Computed values

* Cs2TiSb2 (Ibam, No. 72): r²SCAN+rVV10 quadrupole coupling size (Ti) 19.3 MHz, highest NQR line (Ti) 4.11 MHz, field gradient Vzz (Sb) 14.2 ×10²¹ V/m², field gradient's asymmetry (Sb) 0.31, quadrupole coupling size (Sb) 187 MHz, highest NQR line (Sb) 55.0 MHz
* RbAgHfTe3 (P21/m, No. 11): r2SCAN lattice thermal conductivity in its best direction at 300 K by the Boltzmann equation in r2SCAN 1.44 W/(m K)
* NaBiMgSe3 (P21/m, No. 11): r²SCAN+rVV10 electrons per atom (filled shells, Bi 6s) 2.0, band centre from the valence band top (filled shells, Bi 6s) -10.06 eV, electrons per atom (filled shells, Bi 6p) 2.3, electrons per atom (filled shells, Se 4p) 5.0, band centre from the valence band top (filled shells, Se 4p) -2.00 eV
* BaSr3Mg2 (P4mm): r2SCAN (remark: metallic, and in good metals electrons carry most of the heat) bulk over shear modulus 1.50, longitudinal sound speed 3.24 km/s, transverse sound speed 1.92 km/s, mean sound speed 2.13 km/s, Debye temperature 178 K, minimum lattice thermal conductivity 0.31 W/(m K)
* rhombohedral Al2O3(01-12) deposited on orthorhombic YAlO3(110): r²SCAN+rVV10 with HSE06 band edges valence offset (film less substrate) 0.599 eV, conduction offset (film less substrate) 1.44 eV
* Sc5ZrNi4(101) (P4/mmm, No. 123), Ni termination above Sc and Ni: r2SCAN surface energy 1.82 J/m2
* Si–O–H glass (52 at.% Si, 10 at.% O and 38 at.% H, ρ = 1.826 g/cm³): r²SCAN with HSE06's shift (remark: a learned potential made the glass; this method failed a lab check: refractive index) refractive index at 633 nm 2.692
* CdNpTiO6 (P-31c, No. 163): r2SCAN electron mass (in the ab plane) 3.1 m_e, electron mass (along c) 3.4 m_e
* Ca2Mg17 (R-3m): r2SCAN mean Bader charge (Ca) 1.33 e
* Zr5MnSb3 (P-62m, No. 189): r2SCAN nearest neighbours (Mn–Mn) 2.50 Å, nearest neighbours (Zr–Mn) 2.77 Å, nearest neighbours (Zr–Zr) 2.89 Å, nearest neighbours (Zr–Sb) 2.93 Å
* ordered Ba2ZnSb0.5As0.5Bi (Cm, No. 8): r²SCAN+D3(BJ)-ATM volume 36.4 Å³/atom
* La2Pd5Pt (Pbam, No. 55): r2SCAN theoretical band gap 0.00 eV
* Ta2Sn (I4/mmm, No. 139): r2SCAN lowest optical phonon at the zone centre (negative if imaginary) 154.1 cm⁻¹
* Cu4Au3Al (Immm): r2SCAN interband ε2 (3 eV) 9.4, interband ε2 (5 eV) 5.2
* Y4MgS7 (Cm, No. 8), at 300 K: r2SCAN isochoric heat capacity 1.72 MJ/(m³ K), cubic forces at classical thermal displacements percent of harmonic 18
* CaIn2P2 (P63/mmc, No. 194), N_P center, in the growth that favours it most: r²SCAN with HSE06 band edges formation energy with Fermi level in mid gap 1.40 eV
* Tb/ZnO(10-10) stack: r²SCAN with HSE06 band edges (remark: this method failed its lab check; 4f levels left out) electron barrier -0.03 eV, hole barrier 2.52 eV
* Ag3CuSb3Se8 (R-3m, No. 166): r2SCAN formation energy -0.16 eV/atom
* K3Ta2BS11 (Cc, No. 9): r²SCAN+rVV10 mean Bader basin volume (K) 21.5 Å³, mean Bader basin volume (Ta) 12.0 Å³, mean Bader basin volume (B) 4.7 Å³, mean Bader basin volume (S) 28.7 Å³
* ZnGa2SSe3 (P1, No. 1): PET-OMat-S+D3(BJ) (machine-learned potential) lowest optical phonon at the zone centre (negative if imaginary) 80.99 cm⁻¹
* Zn3CoAl8O16 (P-4m2, No. 115): r²SCAN+U mean electron effective mass 0.42 m_e
* monoclinic ZrO2 (P21/c, No. 14), V_Zr–Ge_Zr: HSE06 (remark: the host may rearrange around Ge_Zr–v_Zr(-2)) metastable transition level above valence band (-1/-2) 1.76 eV, metastable transition level below conduction band (-1/-2) 3.45 eV, metastable transition level above valence band (-2/-3) 2.35 eV, metastable transition level below conduction band (-2/-3) 2.86 eV
* PbGd15O24 (R-3): r2SCAN density 7.74 g/cm³, energy above competing phases 14 meV/atom, cohesive energy 6.83 eV/atom
* Cs5Sb2Br12 (C2/m, No. 12): r²SCAN+rVV10 states at the Fermi level per eV per atom of its element (Sb 5s) 0.70, states at the Fermi level per eV per atom of its element (Sb 5p) 0.012, states at the Fermi level per eV per atom of its element (Br 4p) 0.41
* ordered SnS0.6Se0.4 (R-3m, No. 166): PBEsol volume 24.7 Å³/atom
* InTe (P63/mmc, No. 194): r²SCAN+rVV10 theoretical band gap 0.00 eV; vs experiment: InTe (tetragonal TlSe-type, I4/mcm): band gap 0.4 eV (77 K, scanning tunnelling spectroscopy)
* Cs2WOF6 (Cm, No. 8): HSE06 net magnetic moment 0.00 μB/atom
* CaCuIn4 (Cmcm): r2SCAN mean Bader charge (Ca) 1.36 e, mean Bader charge (Cu) -0.54 e, mean Bader charge (In) -0.21 e
* SrNiIrCu (R3m, No. 160): r2SCAN electrons per atom (filled shells, Ni 3d) 8.9, band centre from the Fermi level (filled shells, Ni 3d) -1.81 eV, electrons per atom (filled shells, Ir 5d) 8.4, band centre from the Fermi level (filled shells, Ir 5d) -2.51 eV, electrons per atom (filled shells, Cu 3d) 9.7, band centre from the Fermi level (filled shells, Cu 3d) -3.16 eV
* Ba2OTe (P4/nmm, No. 129), at 600 K: r²SCAN+rVV10 median free path (heat carriers) 7.2 nm, median speed (heat carriers) 1.8 km/s, median lifetime (heat carriers) 4.2 ps
* PrCuSn (P63mc): r2SCAN volume 23.8 Å³/atom
* SrThBr6 (Pmma), Se on Br's site, site 4i at 0.07 0 0.86, in the growth that favours it most: r²SCAN+rVV10 with HSE06 band edges formation energy with Fermi level at valence band top (charge +3) -0.23 eV, formation energy with Fermi level at valence band top (charge +2) -0.24 eV, formation energy with Fermi level at valence band top (charge +1) -0.21 eV, formation energy with Fermi level at valence band top (charge 0) 0.97 eV, formation energy with Fermi level at valence band top (charge -1) 2.50 eV